Simulation summary

Task: estimate the r²SCAN+U result for LiCoCrO4 (C2/c).
Answer: volume 9.4 Å³/atom

Task: estimate the r2SCAN result for NiPd3Si4 (P21/m).
Answer: volume 14.1 Å³/atom

Q: What does PET-OMAD-S (machine-learned potential) give for zinc germanium arsenide (Aem2)?
A: The volume is 22.5 Å³/atom.
As measured, ZnGeAs2 (I-42d) has a volume of 22.40 Å³/atom (diffraction).

Q: What does r²SCAN+U give for manganese chromite (Pnma)?
A: The volume is 9.7 Å³/atom.
When MnCr2O4 (Fd-3m) is measured, the volume is 10.72 Å³/atom (diffraction).

Task: estimate the r²SCAN+U+rVV10 result for CuPd2Br6 (C2/c).
Answer: volume 26.1 Å³/atom

Q: What does r2SCAN give for Ta4VFe (C2/m) (remark: doubtful)?
A: The volume is 16.0 Å³/atom.

Q: What does r2SCAN give for La2Ga6Sn (P-3m1)?
A: The volume is 21.6 Å³/atom.

Task: estimate the r2SCAN result for BaRh3Pb6 (Cmcm).
Answer: volume 25.8 Å³/atom

Task: estimate the BEEF-vdW result for CaMg (Pm-3m).
Answer: volume 31.6 Å³/atom

Task: estimate the r2SCAN result for CsK2Ga9 (I-4m2).
Answer: volume 24.5 Å³/atom

Task: estimate the r2SCAN result for Y2Te4O11 (C2/c).
Answer: volume 14.6 Å³/atom

Q: What does PBEsol give for rock-salt nickel oxide?
A: The volume is 8.8 Å³/atom.
When it is measured, the volume is 9.08 Å³/atom (diffraction).

Task: estimate the r²SCAN+rVV10 result for C18H15NO3 (P-1).
Answer: volume 8.9 Å³/atom

Task: estimate the r2SCAN result for TaNi2Ru (P4/mmm).
Answer: volume 12.9 Å³/atom

Q: What does HSE06 give for Hf2CrN (Immm) (remark: doubtful: it relaxed to a cell whose proportions differ from the given one's by over 8%)?
A: The volume is 15.9 Å³/atom.

Task: estimate the r2SCAN result for NdCoSi2 (Cmcm).
Answer: volume 17.1 Å³/atom

Task: estimate the r²SCAN+rVV10 result for Tl2ZnSnCl6 (P1).
Answer: volume 28.5 Å³/atom

Q: What does PET-MAD-S 1.6 (machine-learned potential) give for TiAgIn (F-43m)?
A: The volume is 21.0 Å³/atom.

Q: What does PBEsol give for Hf3CdC (Cmcm)?
A: The volume is 17.7 Å³/atom.

Q: What does r²SCAN+rVV10 give for In2Se5 (Cc)?
A: The volume is 27.7 Å³/atom.

Q: What does r2SCAN give for HfTiMnRu (F-43m) (remark: doubtful)?
A: The volume is 15.3 Å³/atom.

Q: What does PBEsol give for Ba2Nb2O7 (C2/m)?
A: The volume is 20.0 Å³/atom.

Task: estimate the MEAM (force field) result for Ti3Pt4 (I4/mmm).
Answer: volume 15.8 Å³/atom

Q: What does PET-OMat-S (machine-learned potential) give for Rb2Au6SnPb (R3m)?
A: The volume is 30.3 Å³/atom.